At the r2SCAN meta-GGA level, BiAu4In2Sb (Amm2) (2 + 2 superlattice) shows a crystallographic density D_x of 12.48 g/cm3, an avg. NN distance r_NN of 2.835 Å, a lattice parameter a of 16.80 Å, a lattice parameter b of 3.965 Å, a unit-cell parameter c of 10.78 Å and an avg. distance from Sb to its 5 NNs of 2.856 Å. At the r2SCAN meta-GGA level, CeBaGeO5 (C2/c) shows an E_hull of 62 meV per atom, a cohesion energy of 5.91 eV per atom and a crystallographic density D_x of 5.40 g/cm3. According to r2SCAN meta-GGA, Ga3In4Ba2Ge (P-4m2) has a nearest-neighbour In–Ga distance of 2.71 Å, a nearest-neighbour In–Ge distance of 2.81 Å and a nearest-neighbour Ba–Ga distance of 3.64 Å. At the r²SCAN+SOC level, mobile holes (h⁺) in HfRu2Si (Fm-3m) (remark: The undoped crystal's own electrons and holes change the coefficient by 10 μV/K or more up to 10¹⁹ per cm³ at 600 K and up to 10¹⁹ at 900 K, and the second set's often at heavier doping and lower temperature too. Those values hang on the gap, and on giving electrons and holes the same relaxation time. HSE06 gives these bands a gap of 0.80 eV) shows a maximum S²σ/τ at room temperature for abs(S) ≥ 100 μV/K of 4.6 ×10¹⁰ W/(m K² s). At the HSE06 hybrid DFT level, SiAsSe3 (R-3) shows an electronic dielectric constant of 7.87, an index of refraction (n) of 2.80, a linear birefringence of 0.681, an electronic zero-frequency reflectivity R(0) of 0.225 and an α_e of 21.4 Å³ per formula unit. At the r2SCAN meta-GGA level, Al3Pt2La5 (Cmcm) shows a cell volume per atom of 27.3 A^3/atom. According to r2SCAN meta-GGA, La3Ir7Ge2 (R-3m) has an imaginary part of the interband dielectric function at 3 eV of 15 and an imaginary part of the interband dielectric function at 5 eV of 8.9. According to r²SCAN+rVV10 shifted to the HSE06 gap, Ga4MnZnSe8 (C2) has a refractive index in the long-wavelength limit of 2.57, an electronic dielectric constant of 6.59, an index of refraction at 589 nm of 2.76, a zero-frequency electronic birefringence Δn(0) of 0.003, a birefringence at a wavelength of 589 nm of 0.002 and an optical absorption edge at 1 μm⁻¹ (direct transitions only) of 2.66 eV. According to r²SCAN+U, Ag3CuF6 (P-1) has a net spin moment of 0.00 μB per atom. According to r2SCAN meta-GGA, PtRhNiV (I-4m2) has an EFG V_zz (V) of -0.82 ×10²¹ V/m², a magnitude of the V quadrupole coupling constant of 1.03 MHz, a frequency of the uppermost V NQR line of 0.221 MHz, an EFG V_zz (Ni) of -2.42 ×10²¹ V/m² and a η of the EFG at Ni of 0.20. At the HSE06+SOC level, holes in La3MgAlS7 (P63) shows a maximum S²σ/τ at room temperature of 6.4 ×10¹⁰ W/(m K² s), a maximum S²σ/τ at 600 K of 17 ×10¹⁰ W/(m K² s) and a maximum S²σ/τ at 900 K of 23 ×10¹⁰ W/(m K² s). At the r2SCAN meta-GGA level, Ag4CuAuNb2Te8 (I-4m2) shows a computed minimum direct band gap of 1.325 eV. At the HSE06 hybrid DFT level, C11H12N4 (C2/c) shows a computed minimum direct energy gap of 4.76 eV and a computed band gap with SOC of 4.64 eV. At the HSE06+BSE level, NaMgRhH6 (F-43m) shows a lowest optically allowed excitonic transition energy of 3.937 eV and an index of refraction n at a wavelength of 589 nm accounting for electron-hole attraction of 2.311. At the r2SCAN meta-GGA level, AlCuY (C2/m) shows an E_form of -0.45 eV per atom. At the r2SCAN meta-GGA level, Hf6IrGa2 (P-62m) shows a cell volume per atom of 19.8 A^3/atom. At the r²SCAN+U level, MoVGa2O6 (C2/c) shows a rate of change of the band gap with pressure of -9.4 meV/GPa, a computed band gap volume deformation potential of 1.35 eV, a computed a_V (lowest direct gap) of 1.09 eV, a relative change in magnetic moment per unit volumetric strain, (dM/M)/(dV/V) of 0.20 and a bulk modulus (K) of 143 GPa. According to r²SCAN+SOC, Zn2Sc2Ba (Cmmm) has a density of states N(E) averaged over approximately E_F ± 0.2 eV of 1.173 states/eV per atom. At the r2SCAN meta-GGA level, CuNi8Hf3 (R3m) shows a volume-specific absorption cross-section σ_abs/V of a small sphere in H₂O (400–700 nm) of 14 μm²/μm³ and a volume-specific absorption cross-section σ_abs/V of a small sphere in H₂O (700–1350 nm) of 3.2 μm²/μm³. According to r²SCAN+rVV10, C17H11CoN3O4 (Pc) has a cell volume per atom of 9.9 A^3/atom. According to r²SCAN+rVV10, ULa2Rb3Te6 (C2/m) has an electron effective mass along [100] of 0.49 m_0, an electron effective mass along the b axis of 0.49 m_0 and an electron effective mass perpendicular to the ab plane of 0.69 m_0. According to r²SCAN with HSE06 band edges, Be_Si in BeAg2SiS4 (I-4) (in the growth that favours it most) (remark: further charges may be stable) has an E_f(q = 0, E_F = E_VBM) of 2.02 eV, an E_f(q = -1, E_F = E_VBM) of 2.52 eV and an E_f(q = -2, E_F = E_VBM) of 3.84 eV. According to HSE06+D3, C18H16N2O4 (P-1) (-1% biaxial strain in the (100) plane) has a cell volume per atom of 9.4 A^3/atom. When unstrained C18H16N2O4 (P-1) is measured, the volume is 9.92 Å³/atom (293 K, diffraction). At the r2SCAN meta-GGA level, NaAgS2O3·H2O (Pc) shows an electron effective mass m_e* at 15° from a of 0.36 m_0, an electron effective mass at 15° from c* of 0.47 m_0 and an electron effective mass along the b axis of 0.71 m_0.